Calculated properties

| formula | space group | case | method | remark | result | measured |
|---|---|---|---|---|---|---|
| KSbS$_{2}$ | C2/c, no. 15 | - | r2SCAN | - | least direct gap in r2SCAN, from whose bands the model starts 1.82 eV | band gap 1.67 eV (polycrystal, 300 K, database entry flagged as not calculated) |
| TiTe2 | - | sheet, two layers, parallel, Te over Te | PBE+D3(BJ) | - | density of states within about 0.2 eV of the Fermi level 0.490 states/eV per atom; binding energy of the two layers 0.352 J/m² | - |
| ordered Mg$_{0.5}$Cd$_{0.5}$Zr$_{3}$ | P4/mmm, no. 123 | - | r²SCAN+rVV10 | - | magnetic moment 0.0 μB per atom | - |
| face-centered cubic Ag | - | neutral vacancy, 27-atom cell, μ$_{i}$ = μ$_{i}$(pure element) | SCC-DFTB (tight binding) | - | formation energy 1.4 eV | Ag (Fm-3m): vacancy formation energy 1.09 eV (length and x-ray expansion) |
| Cu$_{3}$CdSeI$_{3}$ | P$\bar{3}$m1, no. 164 | - | r²SCAN+D4 | or more | hole mass in the heaviest direction 50 mₑ | - |
| ThIn | Cmcm | - | r2SCAN | the magnetic order is undecided | magnetic moment 0.1 μB per atom | - |
| PdZrS$_{2}$ | P3m1, no. 156 | - | r2SCAN | - | shear modulus 29 GPa; Young's modulus 78 GPa | - |
| ordered AlP$_{0.2}$As$_{0.8}$ | R3m, no. 160 | biaxial ε$_{∥}$ = -0.5%, (0001) plane | PBEsol | - | static dielectric constant 11 | - |
| SbNbSe$_{4}$ | P2/m, no. 10 | 2D sheet, 1 ML | PBE+D3(BJ) | - | cleavage energy 0.5 J/m² | - |
| Cu$_{2}$TiF$_{7}$ | P2$_{1}$, no. 4 | - | r²SCAN+U | - | volume 13 Å³ per atom | - |
| MgO | Fm-3m | -3.6% biaxial strain in the (111) plane | PBE | - | electron effective mass 0.35 electron masses | - |
| FeF$_{2}$ | P$\bar{3}$1m, no. 162 | - | r²SCAN+U+rVV10 | - | formation energy -2.5 eV per atom | FeF2 (P42/mnm): formation enthalpy -711.3 kJ/mol (298 K) |